Simulation summary

At the r2SCAN+rVV10 level, C4H7BrINS2 (Cc) (-1.5% uniaxial strain along [100]) shows a calculated E_gap of 2.84 eV.

According to HLE17, AlB5N5As (P-6m2) has a calculated E_gap of 0.51 eV.

At the HSE level, Ag2CuCoF6 (P21/c) shows a calculated E_gap of 3.02 eV.

At the HSE level, AlGa2Co3 (P4/mmm) shows a calculated E_gap of 0.00 eV.

At the HSE level, PaCo2Rb3O6 (C2/m) shows a calculated E_gap of 3.94 eV.

According to HSE06+D3, carbon dioxide (Pbcn) (at 4.5 GPa) has a calculated E_gap of 8.61 eV.

At the HSE level, Pt3PdS8 (R-3m) shows a calculated E_gap of 0.99 eV.

According to r2SCAN-L, distrontium divanadate (C2/m) (on the lattice of Ba2V2O7) has a calculated E_gap of 3.31 eV. As measured, unstrained Sr2V2O7 (P-1) has a band gap of 2.97 eV (powder, UV-visible absorption edge).

According to r²SCAN, CdZn3O4 (R-3m) (-2% biaxial strain in the (0001) plane) has a calculated E_gap of 0.89 eV. As measured, CdZn3O4 (alloy, P63mc) has a band gap of 2.46 eV (film, near-band-edge luminescence).

According to HSE, GaAsAl4N2P4 (Cm) (on the lattice of InGaAl4N2P4) has a calculated E_gap of 1.11 eV.

According to r2SCAN-L, D024 Pt3Ti (P6_3/mmc) has a calculated E_gap of 0.00 eV.

According to HSE, Na4Ce3YS8 (R-3m) has a calculated E_gap of 2.82 eV.

According to r2SCAN+rVV10, Bi3Mg4 (I-43d) has a calculated E_gap of 0.00 eV.

According to DD-r2SCANH, AlGa2P3 (I-4m2) (+3% biaxial strain in the (001) plane) has a calculated E_gap of 1.98 eV.

At the HSE level, Cd2K3RbH8 (P-3m1) shows a calculated E_gap of 4.14 eV.

According to r2SCAN+U, V4CaO6 (P2_1/m) has a calculated E_gap of 0.11 eV.

At the r²SCAN level, NbZnAgO4 (C2) (C2 order) shows a calculated E_gap of 1.79 eV.

According to HSE, In3Ga4P6As (Cm) has a calculated E_gap of 1.79 eV.

At the HSE level, UAgLiBr6 (Pnn2) shows a calculated E_gap of 2.65 eV.

At the HSE level, PdRuSrAs2 (I-4m2) shows a calculated E_gap of 0.00 eV.

At the HSE level, WC-type niobium(III) nitride shows a calculated E_gap of 0.00 eV. In experiments on NbN (Fm-3m), the band gap is 0 eV (a metal, no gap).

According to HSE, GaTl2Ge2Si2BO12 (C2/c) has a calculated E_gap of 5.57 eV.

According to HSE, RuPuCsO6 (P-1) has a calculated E_gap of 1.51 eV.

According to HSE, Cs4KNaSb2 (P-6m2) has a calculated E_gap of 0.82 eV.